First-principles data

r²SCAN run on LaAg₄Al₈ in I4/mmm finished: bulk modulus = 94 GPa
r²SCAN with HSE06 band edges run on GaN(10-10) contacted by Pd₂B (remark: this method failed its lab check) finished: electron barrier = 0.75 eV, hole barrier = 2.41 eV
r²SCAN+rVV10 run on orthorhombic Ta₃I₇(001) on kesterite-type Cu₂ZnSnS₄(001), coincidence cell 2 finished: work of separation = 0.252 J/m², shortest distance across = 2.58 Å, interface dipole = -0.538 eV
r²SCAN run on C15 CaAl₂ finished: volume = 21.1 Å³/atom; vs experimental value: volume = 21.49 Å³/atom (diffraction)
HSE06 run on La₃CoSn in Pm-3m, -0.8% biaxial strain in the (111) plane (remark: without LO-TO splitting) finished: highest zone-center phonon frequency = 129 cm-1
r²SCAN+rVV10 run on K₂AuP in Cmcm finished: formation energy = -0.58 eV/atom
r²SCAN+U+rVV10 run on KMnBrCl₂ in P4/mmm finished: electrons per atom (filled shells, Cl 3p) = 5.7, band centre from the valence band top (filled shells, Cl 3p) = -1.92 eV
r²SCAN run on Ra₂NbF₈ in Cm finished: formation energy = -3.75 eV/atom
r²SCAN run on ZrGe₂ in Cmcm finished: interband ε2 (0.5 eV) = 43, interband ε2 (0.75 eV) = 38, interband ε2 (1 eV) = 33, interband ε2 (1.25 eV) = 31, interband ε2 (1.5 eV) = 29, interband ε2 (2 eV) = 27
r²SCAN+U and HSE06 run on paraelectric hexagonal YMnO₃ finished: static dielectric constant = 30.2; vs experimental value: YMnO3 (hexagonal, P63cm): static permittivity = 20 (single crystal)
r²SCAN+U+rVV10 run on TaVI₆ in P-31m finished: mean Bader basin volume (Ta) = 15.1 Å³, mean Bader basin volume (V) = 12.4 Å³, mean Bader basin volume (I) = 43.5 Å³
r²SCAN run on K₄PaPu₃O₁₂ in I4/mmm finished: magnetisation = 0.11 T
r²SCAN with HSE06 band edges run on SrSnS₃ in Pnma, S antisite on the Sn site, in the growth that favours it most (remark: further charges may be stable) finished: formation energy with Fermi level in mid gap = 1.79 eV
HSEsol run on Zr₂TiS₂Se₄ in P3m1, -1% biaxial strain in the (0001) plane finished: theoretical smallest direct gap = 0.724 eV
r²SCAN run on HgPb₂ZnTe₄ in C2/m, on the lattice of HgSn2ZnTe4 finished: lowest optical phonon at the zone centre (negative if imaginary) = 27.67 cm⁻¹
r²SCAN run on Ti2WIn in P4/mmm finished: bulk modulus = 145 GPa